Calculated properties

formula & symmetry & case & functional & remark & result & expt. \\
\hline
orthorhombic MgSeO$_4$ & Cmmm & - & DFT-HSE06 & - & calculated band-gap energy 1.84 eV & - \\
monoclinic VMoCo$_2$Ni$_2$ & C2 & - & revPBE & - & mean atomic volume 12.0 Å3/atom & - \\
triclinic Pb$_4$MgIn$_2$O$_8$ & P-1 & - & DFT-HSE06 & - & calculated smallest valence-to-conduction band separation at the same k-point 1.87 eV & - \\
trigonal GaBNP & P3m1 & - & revPBE & - & directionally averaged hole effective mass (harmonic mean) 0.396 m_e & - \\
hexagonal LiSrP & P6$_3$/mmc & - & r2SCAN+rVV10 & - & volumetric mass density 3.16 g/cc; decomposition energy ΔE$_d$ (compound minus competing phases) -71 meV per atom; cohesive energy (E$_{coh}$) 3.54 eV/atom & - \\
monoclinic Ca$_2$FeGaO$_6$ & P2$_1$/c & - & DFT-PBE & - & volumetric mass density 4.63 g/cc; decomposition energy ΔE$_d$ (compound minus competing phases) 15 meV per atom; cohesive energy (E$_{coh}$) 5.07 eV/atom & - \\
orthorhombic HfCoGe & Pnma & - & DFT-r2SCAN & - & shear modulus μ 78 GPa & - \\
triclinic LiMnRe$_3$O$_{12}$ & P1 & - & r2SCAN+U & - & FM stabilisation energy against the most favourable competing order -2 meV per magnetic atom & - \\
monoclinic TlHCO$_2$ & C2/c & - & r2SCAN, of the electrons alone, at long wavelengths & - & optical index n 1.761; birefringence Δn 0.196 & - \\
Ge & - & at 3 GPa & GFN1-xTB (tight binding) & - & D(E) averaged from about 0.2 eV below to about 0.2 eV above E$_F$ 0.032 states/eV per atom & - \\
monoclinic K$_2$ZrO$_3$ & C2/m & - & DFT-HSE06 & - & calculated band-gap energy 5.68 eV & - \\
gamma-Na$_2$BeF$_4$ & - & - & DFT-HSE06 & - & calculated smallest valence-to-conduction band separation at the same k-point 9.14 eV & - \\
AcFeO3 & R-3c & - & r2SCAN+U & - & site magnetic moment (max.) 3.92 μB; magnetization 0.00 T; FM stabilisation energy against the most favourable competing order -272 meV per magnetic atom & - \\
orthorhombic CrAsO$_4$ & Cmmm & - & r2SCAN+U & - & magnetization 0.00 T; FM stabilisation energy against the most favourable competing order -44 meV per magnetic atom & - \\
KSnSb & P63mc & - & DFT-PBEsol & - & polycrystalline shear modulus in the Voigt-Reuss-Hill approximation 13.41 GPa; Young's modulus (Voigt–Reuss–Hill average) 33.70 GPa; C$_{11}$ 45.17 GPa; C$_{12}$ 15.61 GPa; C$_{13}$ 14.43 GPa & - \\
Mn4Se3S & P-6m2 & - & r2SCAN+rVV10, averaged at 300 K & - & average hole effective mass 0.39 m_e & - \\
cubic SrF2 & Fm-3m & -2.4% biaxial strain in the (001) plane & PET-OMat-S (machine-learned potential) & - & wavenumber of the lowest-lying optical phonon at the Brillouin zone centre (negative if imaginary) 215.5 cm⁻¹; directionally averaged lattice thermal conductivity κ$_L$ at room temperature 8.889 W/(m K); lattice thermal conductivity perpendicular to the c axis at room temperature 8.535 W/(m K); phonon thermal conductivity along the c-axis at room temperature 9.597 W/(m K); isotopically pure lattice thermal conductivity κ$_{pure}$ at room temperature, averaged over x, y and z 8.902 W/(m K) & unstrained SrF2 (cubic, Fm-3m): thermal conductivity = 8.3 W/(m K) (single crystal, 300 K) \\
CoSn-type RhPb & - & - & DFT-PBE & - & volumetric mass density 11.94 g/cc; decomposition energy ΔE$_d$ (compound minus competing phases) -10 meV per atom; cohesive energy (E$_{coh}$) 4.40 eV/atom; DOS at E$_F$ 0.36 per eV per atom & - \\
AlBN2 & P3m1 & -0.75% uniaxial strain along [1-100] & PBE+D4 & doubtful & electron effective mass m* 0.50 m_e & - \\
tetragonal Mg$_3$ScO$_3$N & P4/mmm & - & a calculation of effective masses (r2SCAN on HSE06's structure, without spin-orbit coupling) & - & splitting between the top two valence bands at the VBM 0.00 eV; closest approach in energy of the next band to the lowest conduction band in the vicinity of the CBM 1.92 eV; minimum energy spacing between the highest and second-highest valence bands near the band edge 0.00 eV; r2SCAN mean effective mass m* of the heavier carrier type 0.37 m_e & - \\
tetragonal YPt$_2$Si$_2$ & P4/nmm & - & DFT-PBEsol & - & net magnetization 0.00 μ_B/atom & - \\
tetragonal Li$_2$IrSn$_2$ & I4$_1$/amd & - & DFT-r2SCAN & - & volumetric mass density 7.56 g/cc; cohesive energy (E$_{coh}$) 3.75 eV/atom; DOS at E$_F$ 0.35 per eV per atom & - \\
HfTi2C3 & P-3m1 & - & AM05 & - & ΔE$_f$ -0.87 eV/atom & - \\
spinel Co$_2$TiO$_4$ & Fd-3m & - & r2SCAN+U+rVV10 & - & site magnetic moment (max.) 2.61 μB; magnetization 0.94 T; FM stabilisation energy against the most favourable competing order 3 meV per magnetic atom & Co2TiO4 (alloy, Fd-3m): ordered moment = 2.11 μB (for Co, 1.6 K, neutron powder diffraction) \\
Cs2Ti3O7 & P-421m & - & r2SCAN+rVV10 & - & mean atomic volume 19.4 Å3/atom & - \\
rhombohedral CsSrCl$_3$ & R-3c & - & DFT-HSE06 & - & calculated band-gap energy 6.61 eV & - \\
TaNbC2 & R-3m & - & DFT-PBE & - & mean atomic volume 11.2 Å3/atom & - \\
tetragonal IrPt$_5$Sn$_2$ & I4mm & (116)-oriented surface & DFT-r2SCAN & - & surface energy per unit area 1.22 J m-2 & - \\
CdTe & - & at 3 GPa & MACE-MPA-0 (machine-learned potential) & - & mean atomic volume 34.1 Å3/atom & CdTe (F-43m) at ambient pressure: volume = 34.01 Å³/atom (diffraction) \\
tetragonal BaCu$_5$AgP$_2$ & P4/mmm & - & r2SCAN+rVV10 & - & solar absorptance of a flat surface 51 %; plasmonic quality factor −ε$_1$/ε$_2$ at 633 nm 0.00; reflectance at 633 nm 46 % & - \\
rhombohedral Mg$_3$SbAs & R-3 & - & DFT-r2SCAN & - & calculated band-gap energy 0.97 eV & - \\
orthorhombic NbP & Cmcm & - & DFT-r2SCAN & - & ΔE$_f$ -0.82 eV/atom & - \\